SrHo2O4 (Pnma)
functional: HSE
remark: 4f levels left out
computed band gap E_g: 5.30 eV

α-Ti (P63/mmc), external pressure of 12 GPa
functional: GGA-PBEsol
frequency of the lowest Γ-point optical mode (negative values denote imaginary frequencies): 118.0 cm^-1
phonon-limited basal-plane resistivity at 300 K: 46.23 μΩ cm
phonon-limited resistivity along the c axis at 300 K: 41.93 μΩ cm
EPC constant λ: 0.660
electronic mean free path ℓ at 300 K: 2.741 nm
experiment: Ti (P63/mmc) at ambient pressure: electron–phonon coupling constant 0.38 (by McMillan's formula, from Tc and Debye temperature, mu* = 0.13); Ti (hcp (α), P63/mmc) at ambient pressure: resistivity 46.9 μΩ cm (single crystal, in the basal plane, 300 K); Ti (hexagonal, P63/mmc) at ambient pressure: resistivity 48 μΩ cm (single crystal, along c, 298 K)

tavorite-type LiFeSO4F
functional: r2SCAN+U
largest atom-resolved magnetic moment: 3.45 μB
net magnetization: 0.00 T
E(lowest non-FM order) − E(FM): -12 meV per magnetic atom

orthorhombic CuMgAs (Pnma)
functional: r²SCAN
computed smallest direct gap: 0.25 eV

rhombohedral FeO2 (R-3)
functional: r2SCAN+U
formation energy per atom: -1.13 eV per atom

hexagonal Be2Pt3Sr (P6/mmm)
functional: GGA-PBEsol
formation energy per atom: -0.82 eV per atom

orthorhombic SnCuLaS3 (Pmmn)
functional: GGA-PBEsol
computed band gap E_g: 0.14 eV

In2PAs (R-3m)
functional: r2SCAN+D4
electronic density of states near the Fermi level (within about 0.2 eV): 0.502 states/eV per atom
average electron speed at the Fermi level: 6.808 10⁵ m/s
isotropic shear modulus μ (Hill approximation): 35.96 GPa
Young's modulus (Voigt–Reuss–Hill average): 93.92 GPa
single-crystal elastic constant C11: 127.3 GPa
single-crystal elastic constant C12: 53.28 GPa

orthorhombic FeAlO4H2 (Fdd2)
functional: r2SCAN+U
computed smallest direct gap: 2.65 eV

rhombohedral Sn4As3 (R-3m), (10-11) face, 3.6-Å-thick slab
functional: GGA-PBE
average nearest-neighbor distance ⟨d_NN⟩: 2.697 angstrom
separation of the film's two opposite outermost atomic planes: 2.515 angstrom
shortest interatomic distance d_min: 2.660 angstrom

alpha-SnO (P4/nmm), sheet, 4 layers
functional: rev-vdW-DF2
cleaving energy: 0.42 J m-2

rhombohedral GaInN2 (R3m), uniaxially strained by +1.2% along [0001]
functional: PET-OMat-S (machine-learned potential)
strain energy E_s: 1.622 meV/atom
tension-positive uniaxial stress: 3.141 GPa

B2 RhMg
functional: GGA-PBE
formation energy per atom: -0.45 eV per atom

PtTe2, sheet
functional: HSE06@PBE
ionization potential (IP): 4.91 eV

monoclinic NiCu2Li4O5 (C2/m)
functional: harmonic phonons (r2SCAN, with PBEsol+U's Born charges)
lowest Γ-point optical phonon frequency (r2SCAN, negative if imaginary): 76 cm^-1
ω_max(Γ) (r2SCAN, no LO-TO splitting): 671 cm^-1
lowest r2SCAN phonon frequency at zone-boundary points q = G/2 (negative if imaginary): 39 cm^-1
largest-magnitude imaginary frequency in the r2SCAN phonon spectrum (shown as negative, 0 if none): 0 cm^-1
max. phonon freq. (r2SCAN): 767 cm^-1
r2SCAN phonon frequency averaged over all modes: 388 cm^-1

bcc W
functional: r²SCAN
EPC constant λ: 0.257
electronic mean free path ℓ at 300 K: 19.27 nm
experiment: electron–phonon coupling constant 0.28 (bulk value)

trigonal AlB2N2P (P3m1), -3% biaxial strain parallel to (0001), zero out-of-plane strain
functional: GGA-PBEsol
strain energy E_s: 26.97 meV/atom
half-trace of the in-plane stress tensor (compression negative): -16.17 GPa

MAX-phase V2GeC
functional: r²SCAN
average volume per atom: 11.7 Å3/atom

hcp Ni (P63/mmc)
functional: EAM (force field)
average volume per atom: 10.9 Å3/atom
experiment: Ni (Fm-3m): volume 10.94 Å³/atom (diffraction)

tetragonal AgKSe (P4/nmm)
functional: r²SCAN
bulk modulus B_0: 31 GPa

Tc3C (R-3m)
functional: r²SCAN
magnetic moment: 0.00 μ_B/atom

orthorhombic PtSi (Pnma)
functional: r²SCAN
calculated density: 12.29 g/cc
signed distance to the hull of all other phases (positive above): -32 meV/atom
energy of cohesion: 5.86 eV per atom
electronic density of states at the Fermi level N(E_F): 0.22 per eV per atom
experiment: density 12.4 g/cm³ (300 K)

3C-GaP, external pressure of 0.5 GPa
functional: GGA-PBE
effective mass of electrons: 0.32 m_0
experiment: GaP (F-43m): electron mass 0.25 m_e (n-type, cyclotron mass, B along [100], pulsed-field cyclotron resonance)

chalcopyrite SnZnAs2, external pressure of 1.5 GPa
functional: PET-OMat-S (machine-learned potential)
average volume per atom: 25.6 Å3/atom
experiment: SnZnAs2 (I-42d) at ambient pressure: volume 25.04 Å³/atom (diffraction)